## Cs₂KAl₃F₁₂ [R3̄m, rhombohedral], negative charge carriers (e⁻)
HSE06 + spin-orbit coupling results
S (900 K, doping 1e+18 cm⁻³): -545 uV/K
S (900 K, doping 1e+19 cm⁻³): -348 uV/K
S (900 K, doping 1e+20 cm⁻³): -164 uV/K

## K₄Na₂(O₂)₃ [Pbca, orthorhombic]
derived from HSE06+D3, and from the study of self-trapping (r²SCAN, with the carrier's self-interaction removed), with any spin-orbit correction results
theoretical band gap (including any spin-orbit correction) minus the self-trapped hole level depth: 1.74 eV

## GaSn₄Sb₅ [R3m, rhombohedral]
r²SCAN+rVV10 shifted to the HSE06 gap results
theoretical blueshift of the absorption onset from the bandgap: 0.64 eV
lowest photon energy with direct absorption coefficient α_dir ≥ 10 μm⁻¹: 1.50 eV
direct absorption coefficient at 589 nm: 24 per μm
η_max of an ideal 0.5 μm thick solar cell (direct transitions only): 9.0 %

## pyrochlore Dy₂Hf₂O₇
DD-RSH-CAM results
remark: 4f levels left out
theoretical energy gap: 5.89 eV

## La₆RhPt₂ [P2₁/c, monoclinic]
r2SCAN results
energy above the hull (EAH): 29 meV/atom
cohesive energy: 5.27 eV atom⁻¹
ρ: 7.82 g/cm³
SOC-corrected formation energy: -0.774 eV atom⁻¹

## Ag(100) (Fm3̄m)/ScAl₃(100) (Pm3̄m) interface, coincidence cell 2
r²SCAN+rVV10 results
work of separation per unit area: 2.85 J/m²
shortest film–substrate distance: 2.71 angstrom
contact potential difference (CPD): -0.0759 eV

## KLi₂PO₃S [Cm, monoclinic]
SevenNet-l3i5 (machine-learned potential) results
lowest zone-center optical phonon frequency (negative if imaginary): 52.56 cm⁻¹

## IrSbP [P21/c], As on P's site, in the growth that favours it most
r²SCAN with HSE06 band edges results
defect formation enthalpy with the Fermi energy at midgap: 0.09 eV

## Cu(111)/NbC(001) (rock salt structure) interface
r²SCAN+rVV10 results
interface separation energy: 2.43 J/m²
work of adhesion (lesser of the work of separation and twice the metal surface energy): 2.43 J/m²
contact angle: 71.8 deg
interlayer distance at the interface: 2.23 angstrom

## MgTiIrPt [I4̄m2, tetragonal]
PBEsol results
volume: 14.8 Å³/atom

## L12 Fe₃Ni, (221) surface
r2SCAN results
E_vac − EF: 4.40 eV

## BaTeS₃ [Pnma, orthorhombic]
r²SCAN+rVV10 results
highest phonon frequency ω_max: 372 cm⁻¹
⟨ωph⟩: 160 cm⁻¹
θD (from mean phonon frequency): 307 K
width of the largest phonon bandgap: 72 cm⁻¹
E_ZPE: 29.7 meV/atom
constant-volume specific heat capacity at 298 K: 0.323 kJ/(kg K)

## ordered Zn₀.₅Hg₀.₅Se₀.₂₅Te₀.₇₅ [P3m1, trigonal], -1.6% (101̄0) biaxial strain
PBEsol results
remark: without LO-TO splitting
maximum zone-center phonon frequency (no LO-TO splitting): 192 cm⁻¹

## RbHS [Cmcm, orthorhombic], at a pressure of 1.5 GPa
r2SCAN results
lattice parameter a: 4.898 angstrom
b-axis length: 6.720 angstrom
c: 8.586 angstrom
ρ: 2.786 g/cm³
avg. NN distance rNN: 1.997 angstrom
distance from rubidium to the closest atom in its first coordination shell: 3.298 angstrom

## Mg₂Cu [Fddd, orthorhombic]
BEEF-vdW results
lattice parameter a: 5.313 angstrom
b-axis length: 9.113 angstrom
c: 18.444 angstrom
expt.: a = 5.284, b = 9.07, c = 18.25 Å (diffraction, on the paper's own axes)

## NaVOF₄·H₂O [Pna2₁, orthorhombic]
r2SCAN results
second-order elastic constant C44: 11.8 GPa
second-order elastic constant C55: 11.2 GPa
second-order elastic constant C66: 10.3 GPa

## MgBeZn4S6 [Cm], -2% uniaxial strain along [100]
GW (G0W0@HSE06) results
theoretical energy gap: 4.46 eV

## AgAlSnS₄ [I4̄, tetragonal], +0.8% (001) biaxial strain
PBEsol results
static dielectric constant κ: 9.6

## CdGa2O4 [P-42m]
TM results
me*: 0.23 mₑ

## RaCd₂P₂ [I4/mmm, tetragonal]
HSE06 results
theoretical energy gap: 0.87 eV

## Ba₅Ho₈Mn₄O₂₁ [I4/m, tetragonal]
r²SCAN+U results
barium 5p occupation number per atom: 5.8
mean energy of the filled barium 5p states measured from the valence band edge: -12.55 eV
holmium 5d occupation number per atom: 1.3
mean energy of the filled holmium 5d states measured from the valence band edge: -4.06 eV
manganese 3d occupation number per atom: 5.2
mean energy of the filled manganese 3d states measured from the valence band edge: -3.01 eV

## SrCuSi2 [Pnma]
r2SCAN results
heat of formation: -0.38 eV atom⁻¹

## Hf₂RuSi₂ [P4/mbm, tetragonal], (100) surface, 15.6 Å slab
PBEsol results
E_vac − EF: 4.17 eV

## ZrO₂(100) (P4₂/nmc)/NaAlF₄(010) (Cmcm) interface
r²SCAN+rVV10 results
work of separation per unit area: 1.34 J/m²
shortest film–substrate distance: 2.19 angstrom
interface dipole Δ: 0.65 eV

## Ba₂UF₈ [I4/mmm, tetragonal]
r²SCAN+U results
volume: 20.2 Å³/atom

## Pm-3m NdZn(100) on Pmc21 AlInN2(010) [wurtzite (10-10)]
r²SCAN+rVV10 results
shortest film–substrate distance: 2.31 angstrom
interface dipole Δ: -1.27 eV

## CsAlSi [P6₃/mmc, hexagonal]
PBEsol results
volume: 31.6 Å³/atom

## BaAgSn [P4/nmm]
BEEF-vdW results
remark: doubtful: it includes the strain energy of another functional's geometry
heat of formation: -0.44 eV atom⁻¹

## NiCuZnAl [F4̄3m, cubic]
r2SCAN results
intensity reflection coefficient at 450 nm: 48 %
intensity reflection coefficient at 550 nm: 28 %
intensity reflection coefficient at 633 nm: 52 %
intensity reflection coefficient at 650 nm: 57 %

## LiCm2IrO6 [P21/c]
r2SCAN results
Cm-site μ_spin magnitude (incl. SO coupling): 6.11 μB
absolute local spin moment on Ir including SOC: 0.65 μB
total spin moment M_spin with spin–orbit coupling (SOC): 11.83 μB per formula unit

## ordered In₀.₂₅Al₀.₇₅P₀.₅As₀.₅ [P3m1, trigonal], neutral As vacancy defect (Vac_As) (next to 4 Al), 32-atom supercell, referenced to the pure elements
PET-OMat-S+D3(BJ) (machine-learned potential) results
defect formation enthalpy ΔHf: 3.75 eV

## YZr₃Ru₄ [R3̄m, rhombohedral]
r2SCAN results
average QTAIM atomic volume of Y: 13.4 Å^3
average QTAIM atomic volume of Zr: 13.3 Å^3
average QTAIM atomic volume of Ru: 22.4 Å^3